Calculations on orthorhombic ordered MgInI1.5Br0.5Cl (space group Fmmm) with BEEF-vdW yield a formation energy of -1.23 eV per atom.
With HSE, we obtain for triclinic C17H15NO3 (space group P-1) a computed band gap of 3.14 eV.
With r²SCAN, we obtain for tetragonal Li2HgBr4 (space group I-42m) (at a pressure of 0.5 GPa) a lowest optical phonon at the zone centre (negative if imaginary) of 43.98 cm⁻¹, a mean electronic relative permittivity of 3.396, a long-wavelength refractive index (mean over directions) of 1.843 and a birefringence (extraordinary less ordinary index) of 0.004.
Calculations on Ni5Te4 (space group I4/m) with r²SCAN yield a field gradient Vzz (Te) of -11.9 ×10²¹ V/m² and a field gradient's asymmetry (Te) of 0.13.
Calculations on tetragonal CuSbAs2 (space group I-42d) with r²SCAN yield a computed band gap of 0.00 eV.
Calculations on tetragonal Hf2RhGe2 (space group P4/mbm) with r²SCAN yield a states at the Fermi level per eV per atom of its element (Hf 5d) of 0.57, a states at the Fermi level per eV per atom of its element (Rh 4d) of 0.54, a states at the Fermi level per eV per atom of its element (Ge 4s) of 0.015 and a states at the Fermi level per eV per atom of its element (Ge 4p) of 0.096.
In experiments on As (Cmce), the band gap is 0.29 eV (quoted from a scanning tunnelling study). Calculations on gray As (space group R-3m) with vdW-DF-cx yield a computed band gap of 0.00 eV.
With r2SCAN+rVV10, we obtain for monoclinic La4N2Se3 (space group C2/c) an elastic constant (C11) of 125 GPa, an elastic constant (C12) of 42.2 GPa, an elastic constant (C13) of 46.4 GPa, an elastic constant (C22) of 141 GPa, an elastic constant (C23) of 46.1 GPa and an elastic constant (C33) of 92.7 GPa.
With r²SCAN, we obtain for orthorhombic ordered Cd0.5Zn0.5S (space group Pmc21) a nearest neighbours (Zn–S) of 2.33 Å and a nearest neighbours (Cd–S) of 2.53 Å.
With r²SCAN, we obtain for tetragonal Pd4Mg3Al (space group I4/mmm) a resistivity at 300 K of 5.8 μΩ cm.
With r2SCAN + spin-orbit coupling, we obtain for free carriers (electrons) in monoclinic YGa2BO6 (space group C2/c) a Seebeck coefficient at 300 K (doping 1e+18 per cm³) of -396 μV/K, a Seebeck coefficient at 300 K (doping 1e+19 per cm³) of -206 μV/K and a Seebeck coefficient at 300 K (doping 1e+20 per cm³) of -65 μV/K.
With r2SCAN+rVV10, we obtain for niobium-germanium(111) deposited on hexagonal boron nitride (0001) a shortest distance across of 2.46 Å and an interface dipole of 0.645 eV.
Calculations on an Ag_i^{0} center in tetragonal Mg5LaAg4 (space group P4/mmm) (supercell of 40 atoms) with r²SCAN yield a largest shift of a host atom of 0.938 Å.
Calculations on tetragonal Sr5Bi2O2 (space group P4/mmm) with r2SCAN+rVV10 yield a bulk over shear modulus of 1.72, a longitudinal sound speed of 3.84 km/s, a transverse sound speed of 2.20 km/s, a mean sound speed of 2.44 km/s, a Debye temperature of 238 K and a minimum lattice thermal conductivity of 0.49 W/(m K).
With r2SCAN+rVV10, we obtain for monoclinic Na2SrThCl8 (space group P2/m) a computed least direct gap of 4.12 eV and a computed band gap with spin-orbit coupling of 3.99 eV.
Calculations on orthorhombic ScSbS2F2 (space group Pmn21) with rVV10 yield a volume of 20.5 Å³ per atom.
With r²SCAN, we obtain for rhombohedral Zn2Ga5 (space group R-3m) a plasma frequency of 9.10 eV, a rms Fermi velocity of 13.0 ×10⁵ m/s, a resistivity times mean free path of 8.01 ×10⁻¹⁶ Ω m², a lowest plasma frequency of 9.08 eV, a highest plasma frequency of 9.13 eV and a resistivity times mean free path along best axis of 8.01 ×10⁻¹⁶ Ω m².
With r²SCAN, we obtain for monoclinic Sc2Rh4Ga3 (space group C2/m) a mean Bader basin volume (Sc) of 9.6 Å³, a mean Bader basin volume (Rh) of 18.8 Å³ and a mean Bader basin volume (Ga) of 13.9 Å³.
With r2SCAN with HSE06 band edges, we obtain for interstitial N in Zr2ON2 (space group P1) (remark: further charges may be stable) a zero phonon line (hole capture at charge 0) of 1.35 eV, a relaxation energy (hole capture at charge 0) of 0.64 eV, a mean phonon energy (hole capture at charge 0) of 81 meV, a lower bound on the Huang Rhys factor (hole capture at charge 0) of 8.0, a classical barrier to nonradiative capture (hole capture at charge 0) of 0.19 eV and an emission peak if radiative (hole capture at charge 0) of 0.71 eV.
With AM05, we obtain for tetragonal BaLaIn2 (space group P4/mmm) (remark: doubtful: it includes the strain energy of another functional's geometry) a formation energy of -0.45 eV per atom.
With r2SCAN+D4, we obtain for monoclinic La2I3Br2 (space group P21/m) (remark: the magnetic order is undecided) a net magnetic moment of 0.00 μB per atom.
Calculations on TiTaFe2Ir2Al2 (space group P-4m2) with r²SCAN yield a sizes of spin moments (with spin-orbit coupling, Fe) of 1.47 μB.
With r2SCAN+rVV10, we obtain for NH4La(C2O4)2 (space group P21/c) a volume of 10.4 Å³ per atom.
With r²SCAN, we obtain for hexagonal Sr3CrN3 (10-11) (space group P63/m) (Sr termination above Sr and N) an outer atoms move out from slab middle (Sr) of -0.14 Å.